DFT results

Sb₄O₂S₃ (space group P1̄) by r2SCAN+rVV10 -> hydrostatic bulk modulus 15.0 GPa
Cu₂CrGaO₄ (space group C2/m) by PBEsol+DMFT -> calculated electronic band gap 1.74 eV; vs lab value: CuGa0.5Cr0.5O2 (alloy, rhombohedral delafossite, R-3m): band gap 2.86 eV (film, 10 K, UV-Vis transmittance)
gamma-CsPbI3 (space group Pnma), (010) surface, 9.5 Å film by HSE12 -> E_vac − E_VBM 6.39 eV; vs lab value: CsPbI3 (orthorhombic perovskite, Pnma): surface ionisation energy 6.25 eV (film, UPS with fitted band onset)
2H-WSe₂ (space group P6₃/mmc), Se–W exchange defect, charge: 0 by r2SCAN+rVV10 -> formation energy of a close antisite pair 8.52 eV
La₂ScAlO₆ (space group P2₁/c), 600 K by r2SCAN meta-GGA -> lattice thermal conductivity (κ_l) along [100] 2.9 W/m-K, lattice contribution to the b-axis thermal conductivity 2.8 W/m-K, lattice part of the thermal conductivity along c 2.6 W/m-K
Ni₂Pt₆Ga (space group P4₂/mnm) by r2SCAN with spin–orbit coupling -> spin magnetization 0.23 T
CaNbIr (space group P4/nmm) by r2SCAN meta-GGA -> R(450 nm) 33 %, R(550 nm) 39 %, R(633 nm) 43 %, R(650 nm) 43 %
TaNiSe₅ (space group Cmcm) by r2SCAN+rVV10 -> modulus of rigidity (G) 19.4 GPa, Young's modulus of elasticity 50.5 GPa, Poisson's ratio 0.30, crystallographic density D_x 7.03 g/cm³, hydrostatic bulk modulus 32.7 GPa, universal anisotropy 7.8
CaBi₂PtO₆ (space group R3) by r2SCAN meta-GGA -> CBM effective mass 0.79 m_0
CuSb (space group P6₃/mmc) by r2SCAN meta-GGA -> unscreened Drude ħω_p 7.65 eV, minimum unscreened plasma energy over polarizations 7.50 eV, lowest volume plasmon energy E_p 15.43 eV, localised surface plasmon Q factor (−ε_1/ε_2) for 633 nm light 1.6, α_s (opaque sample) 20 %, visible light transmittance of a 10 nm film 24 %
MgRh₆Ge₃P (space group P6̄m2) by r2SCAN meta-GGA -> real part ε_1 of the complex permittivity for 633 nm light 5.5, absorptive part ε_2 of the complex permittivity for 633 nm light 19
CaCN₂(011̄2)/rhombohedral GeTe(112̄0) by r2SCAN+rVV10 with HSE06 band edges -> VBM of the film relative to the substrate -1.57 eV, CBM of the film relative to the substrate 2.57 eV
Sr3MgO (space group Pm-3m) by AM05 (remark: without LO-TO splitting) -> highest optical phonon frequency at Γ 199 1/cm
crystalline TiWN₂/amorphous Al₂O₃ interface, with 7 O/nm² at the interface by r2SCAN meta-GGA (remark: a learned potential made the glass; this method failed its lab check) -> Φ_m,eff 5.596 eV
HfTe₃(001) on top of As₂Te₃(201) by r2SCAN+rVV10 with HSE06 band edges (remark: this method failed a lab check: a barrier's change between two metals on one substrate) -> n-type SBH 0.516 eV, p-type SBH 0.149 eV
NiWN₂ (space group P6₃/mmc) by r2SCAN meta-GGA -> bulk modulus B_0 296 GPa
fluorite-type PtAl2 (space group Fm-3m), Ir substituting for Pt, 1 in 8 by vdW-DF3-opt2 -> near-Fermi-level density of states (DOS, window half-width ≈ 0.4 eV) 0.404 states/eV per atom
Ho₃WB₇ (space group Cmcm) by r2SCAN meta-GGA -> bulk modulus B_0 185 GPa
SnGe (space group P-3m1), at 1 GPa by r2SCAN+SOC -> near-Fermi-level density of states (DOS, window half-width ≈ 0.2 eV) 0.187 states/eV per atom, mean magnitude of the group velocity on the Fermi surface 4.407 10⁵ m/s
Sr₂Ca₂P₃ (space group C2/m) by r2SCAN+rVV10 -> bulk modulus B_0 45 GPa
RbCuIrCl₆ (space group C2) by r2SCAN+rVV10 -> cohesive energy including spin-orbit coupling 3.27 eV per atom
Pd₂RhO₄ (space group C2/m) by HSE06 hybrid DFT -> largest unsigned sphere-projected magnetic moment among rhodium sites 0.38 Bohr magnetons, largest unsigned sphere-projected magnetic moment among oxygen sites 0.23 Bohr magnetons
MgLa₂FeO₆ (space group R3̄) by DFT (PBEsol) -> bulk modulus B_0 169 GPa
Ba2GaTiTe5 (space group Cmc21) by r2SCAN+rVV10 -> average partial charge on barium by Bader partitioning 1.40 e, average partial charge on gallium by Bader partitioning 0.68 e, average partial charge on titanium by Bader partitioning 1.46 e, average partial charge on tellurium by Bader partitioning -0.99 e
amorphous Y0.9La0.1O1.29N0.14 on SiGe by r2SCAN with hybrid band edges (remark: a learned potential made the glass; this method failed its lab check) -> CBM of the insulator relative to the semiconductor 1.751 eV, VBM of the semiconductor relative to the insulator 1.691 eV
Pd5Pt2Zn (space group Pbam) by r2SCAN meta-GGA -> C_abs/V of a small sphere in water (400–700 nm) 15 μm²/μm³, C_abs/V of a small sphere in water (700–1350 nm) 3.0 μm²/μm³
Ca₂FeMo₃O₁₂ (space group I4₁/a) by r2SCAN+U -> average volume per atom 12.3 Å³ per atom
In₀.₀₆₂₅Ga₀.₉₃₇₅As₀.₅₆₂₅Sb₀.₄₃₇₅/Al₀.₄₃₇₅Ga₀.₅₆₂₅As₀.₂₅Sb₀.₇₅ interface, pseudomorphic on InP(001) by HSE06 with spin–orbit coupling -> CBM of the second layer relative to the first layer 0.582 eV, VBM of the first layer relative to the second layer -0.076 eV, calculated band gap E_g of the first layer 0.648 eV, calculated band gap E_g of the second layer 1.155 eV
Sc₃Sb₂Te (space group P6₃/mmc) by PBEsol with spin–orbit coupling -> intrinsic resistivity at 300 K 27.0 uOhm cm
HoOH (space group F4̄3m), (110) surface plane, slab thickness = 3.7 Å by PBEsol+SOC -> E_vac − E_VBM 4.16 eV
KGeH (space group P2₁/m), 300 K by r2SCAN+rVV10 -> median phonon mean free path for heat conduction 19 nm, median speed of heat-carrying phonons 2.1 km s⁻¹, median phonon lifetime (heat-carrying modes) 8.5 ps
BaSr₂CaSe₄ (space group P2/m), -3% strain along the [100] axis, no transverse cell relaxation by HSE06 hybrid DFT (remark: doubtful: two programs disagree under PBEsol) -> strain energy E_s 7.210 meV/atom